Computed values

Q: What does r²SCAN give for RbAgTa2O6 [Fm-3m]?
A: The Debye mean of the sound speeds is 4.19 km/s, the highest sound speed in any direction is 7.27 km/s, the lowest sound speed in any direction is 3.37 km/s, the acoustic impedance of a polycrystal is 56.7 MRayl and the least lattice thermal conductivity at 300 K by Cahill's model is 1.20 W/(m K).

Q: What does r²SCAN+rVV10 give for CoTiO2(OH)3 [Cm, no. 8]?
A: The density is 3.68 g/cm³, the energy above competing phases is 88 meV/atom and the cohesive energy is 4.88 eV/atom.

Q: What does GGA-PBEsol give for KLa2CuTeS3 [Cmcm, no. 63]?
A: The volume is 28 Å³ per atom.

Q: What does HSE give for Y2Mg7S10 [C2/m]?
A: The calculated band gap is 3.2 eV.

Task: estimate the HSE result for La2HfWO8 [C2, no. 5].
Answer: calculated band gap 4.4 eV

Task: estimate the the RPA on formation and cohesion (on PBEsol's orbitals) result for wurtzite BP [P63mc].
Answer: formation energy by the RPA -0.50 eV per atom and cohesive energy by the RPA 4.93 eV per atom
When BP (F-43m) is measured, the formation enthalpy is -115 kJ/mol (from β-rhombohedral boron and white phosphorus, at 298 K, by fluorine combustion calorimetry) and the cohesive energy is 5.04 eV per atom (heats of formation).

Q: What does r²SCAN+U give for MnFe2O4 [Cmcm, no. 63]?
A: The calculated least direct gap is 1.49 eV.

Task: estimate the r²SCAN+U result for NaMnPd2O6 [C2].
Answer: density 4.88 g/cm³

Q: What does GGA-PBEsol give for hexagonal WC (P = 7.5 GPa)?
A: The lowest optical phonon at the zone centre (negative if imaginary) is 614.9 cm⁻¹, the resistivity from phonons at 300 K (in the basal plane) is 10.08 μΩ cm, the resistivity from phonons at 300 K (along c) is 10.27 μΩ cm, the electron-phonon coupling constant λ is 0.151 and the electrons' mean free path at 300 K is 26.74 nm.
When WC (P-6m2) at ambient pressure is measured, the resistivity is 19.157 μΩ cm (298 K). When WC (WC type, P-6m2) at ambient pressure is measured, the resistivity is 19.2 μΩ cm.

Q: What does GGA-PBE give for glaserite-type K3LuV2O8?
A: The energy of formation is -2.6 eV per atom.

Q: What does GGA-PBEsol give for RbRhAs [P4/nmm, no. 129]?
A: The phonon-limited resistivity at 300 K along the best direction is 26.73 μΩ cm, the ratio of the highest to the lowest resistivity by direction is 4.78, the phonon-limited resistivity at 77 K by Ziman's formula is 6.39 μΩ cm, the rise of the phonon-limited resistivity with temperature at 300 K is 0.356 % per K, the Drude lifetime of the electrons at 300 K is 15.9 fs and the plasma energy in PBEsol is 2.91 eV.

Q: What does WC give for CdHgSSe [P3m1, no. 156]?
A: The elastic constant C44 is 10.64 GPa, the Poisson's ratio (Hill average) is 0.401, the longitudinal speed of sound in a polycrystal is 3.398 km/s, the transverse speed of sound in a polycrystal is 1.384 km/s and the elastic Debye temperature is 155.5 K.

Task: estimate the GGA-PBE result for ordered Mg0.5Zn0.5F2 [Cmmm, no. 65] (shear strain of +3% between the [010] and [001] directions).
Answer: static permittivity 7

Q: What does r²SCAN give for La2BiO2 [I4/mmm]?
A: The shear modulus is 31 GPa and the Young's modulus is 81 GPa.

Q: What does r²SCAN give for Zr3Nb2Sn3B [P63/mcm]?
A: The volume is 19 Å³ per atom.

Q: What does HSE give for Zr3Rh2IrBi3 [Imm2, no. 44]?
A: The calculated least direct gap is 1.52 eV.

Q: What does r²SCAN+rVV10 give for LaCuGeTe2Se [Cmcm, no. 63]?
A: The lowest optical vibration at Γ is -14 cm⁻¹ and the top vibration frequency is 186 cm⁻¹.

Task: estimate the GGA-PBEsol result for antifluorite K2Te (uniaxial [001] strain of +2%, laterally clamped).
Answer: energy relative to the unstrained cell 0.675 meV/atom and uniaxial stress, positive in tension 0.480 GPa

Q: What does GGA-PBEsol give for Ag2HgI4 [P-42m, no. 111]?
A: The energy of formation is -0.4 eV per atom.

Task: estimate the GGA-PBE result for BaAu2Bi2 [Cmmm, no. 65].
Answer: energy of formation -0.4 eV per atom

Task: estimate the GGA-PBEsol result for Hf2TiC3 [Immm] (remark: without LO-TO splitting).
Answer: top optical phonon 684 cm⁻¹

Task: estimate the r²SCAN result for CsSbTeO6 [Imma, no. 74].
Answer: energy of formation -1.5 eV per atom

Task: estimate the PBEsol+DMFT at 600 K with a fixed double counting, paramagnetic result for NaMn2As2 [I4/mmm] (double counting: fixed, kelvin: 600).
Answer: paramagnet's gap by DMFT 0.0 eV, paramagnet's largest lasting local moment along one axis by DMFT 3.3 μB and largest instantaneous local moment along one axis by DMFT 3.55 μB

Q: What does GGA-PBEsol give for half-Heusler LuPdSb?
A: The calculated band gap is 0.2 eV.

Q: What does phonons alone in PBEsol, at 300 K give for BaCoRuSb2 [I-4m2, no. 119]?
A: The mean free path of electrons at 300 K is 4.8 nm.

Task: estimate the r²SCAN+rVV10 result for PbS [I41/amd].
Answer: density 7.68 g/cm³, energy above competing phases 21 meV/atom and cohesive energy 3.74 eV/atom
When PbS (Fm-3m) is measured, the cohesive energy is 574.2 kJ/mol (298 K). When PbS (cubic, Fm-3m) is measured, the density is 7500 kg/m³ (299 K).

Q: What does r²SCAN give for LiMgVO4 [Imma, no. 74] (non-spin-polarized)?
A: The volume is 10 Å³ per atom.
Experimentally, LiMgVO4 (Cmcm) has a volume of 10.80 Å³/atom (293 K, diffraction).

Q: What does PET-OMat-S (machine-learned potential) give for fcc Au (biaxial ε_∥ = +1%, (001) plane)?
A: The energy relative to the unstrained cell is -0.152 meV/atom and the mean in-plane stress, positive in tension is -0.070 GPa.

Q: What does r²SCAN+U give for beta′-MoO3?
A: The bulk modulus is 35 GPa.

Task: estimate the r²SCAN+rVV10 result for Na2Ti8Os5Rh4 [I4/mmm, no. 139].
Answer: density 9.94 g/cm³, energy above competing phases 43 meV/atom, cohesive energy 6.36 eV/atom and states at Fermi level 0.29 per eV per atom

Q: What does r²SCAN+D3(BJ) give for a (10-10) slab of Lu4IrCuZn2 [R-3m, no. 166] (slab thickness = 6.9 Å)?
A: The work function is 3.4 eV.

Task: estimate the VASP (PBE) result for B-doped Ge(001) with +1.5% applied strain in Sb ambient (Δμ_Sb = −0.2 eV).
Answer: surface energy 0.404 J/m², clearing potential -0.641 eV, distance to a phase boundary 0.44 eV and segregation energy 0.526 eV